## zinc-blende GaP, under biaxial strain of -0.5% in the (001) plane
HSE06@PBE results
calculated smallest direct gap: 2.827 eV
experiment: unstrained GaP (F-43m): smallest direct gap = 2.77 eV (E0 transition)

## Li2CuSb [F-43m], [111] axis strained uniaxially by +1%
PBE0 results
calculated smallest direct gap: 2.186 eV

## Nb2O5 [Pmmn]
BLYP results
calculated smallest direct gap: 2.608 eV
experiment: Nb2O5 (orthorhombic, Pbam): band gap = 3.5 eV

## GaAl2P2As [I-4m2]
HSE06 results
calculated smallest direct gap: 2.518 eV

## Ta2O5 [Cmmm], [001] axis strained uniaxially by -1.6%
revTPSS results
calculated smallest direct gap: 2.860 eV
experiment: unstrained Ta2O5 (Amm2): band gap = 4.0 eV (powder, diffuse reflectance)

## anatase TiO2 [I4_1/amd], under biaxial strain of +4.5% in the (110) plane
GLLB-SC results
calculated smallest direct gap: 4.346 eV
experiment: unstrained TiO2 (anatase, I41/amd): smallest direct gap = 3.5 eV

## Na3As-type Li3P, +2% biaxial strain in (0001), no Poisson relaxation
GW (G0W0@PBE) results
calculated smallest direct gap: 2.979 eV

## zinc-blende AlAs [F-43m]
PBEsol results
calculated smallest direct gap: 1.895 eV
experiment: smallest direct gap = 3.13 eV (Gamma-Gamma)

## NaCl-type MgSe, pressurized to 6 GPa
r2SCAN results
calculated smallest direct gap: 4.029 eV
experiment: MgSe (zinc blende, F-43m) at ambient pressure: band gap = 4.05 eV (300 K)

## half-Heusler ScNiSb [F-43m]
HSE06 results
calculated smallest direct gap: 1.660 eV

## trigonal Mg3As2
HSE06@PBE results
calculated smallest direct gap: 1.660 eV
experiment: Mg3As2 (cubic, Ia-3): band gap = 2.6 eV

## c-BAs, under biaxial strain of -0.8% in the (111) plane
PBE0 results
calculated smallest direct gap: 4.734 eV
experiment: unstrained BAs (zinc blende, F-43m): smallest direct gap = 4.12 eV (300 K, spectroscopic ellipsometry)

## ScAl3N4 [Cm]
vdW-DF2 results
calculated smallest direct gap: 3.789 eV

## NaBr [Fm-3m], on the lattice of NaCl
GW (G0W0@PBE) results
calculated smallest direct gap: 7.402 eV
experiment: unstrained NaBr (rock salt, Fm-3m): band gap = 7.1 eV (mostly low-temperature values)

## anticotunnite Cs2S
HSE06@PBE results
calculated smallest direct gap: 3.349 eV

## B2NAs [P-4m2], under biaxial strain of -2% in the (001) plane
HSE06 results
calculated smallest direct gap: 0.737 eV

## Li3As [P6_3/mmc], [0001] axis strained uniaxially by +2%
RPBE results
calculated smallest direct gap: 1.446 eV

## half-Heusler TiIrSb
GW (G0W0@PBE) results
calculated smallest direct gap: 2.237 eV
experiment: smallest direct gap = 2.4 eV (powder, diffuse reflectance)

## GaAlAs2 [P3m1], [0001] axis strained uniaxially by +1.2%
PBEsol results
calculated smallest direct gap: 0.681 eV

## Zn2STe [P-4m2]
PBE results
calculated smallest direct gap: 0.992 eV

## CaSr2Bi2 [P-3m1]
HSE06@PBE results
calculated smallest direct gap: 0.647 eV

## YPS4 [I-4]
optB88-vdW results
calculated smallest direct gap: 2.049 eV

## 4H-SiC, pressurized to 9 GPa
GW (G0W0@PBE) results
calculated smallest direct gap: 4.370 eV
experiment: SiC (3C, F-43m) at ambient pressure: smallest direct gap = 6.0 eV (298 K)

## chalcopyrite CuAlSe2, under biaxial strain of +3% in the (001) plane
PBE results
calculated smallest direct gap: 0.718 eV
experiment: unstrained CuAlSe2 (chalcopyrite, I-42d): band gap = 2.7 eV (298 K)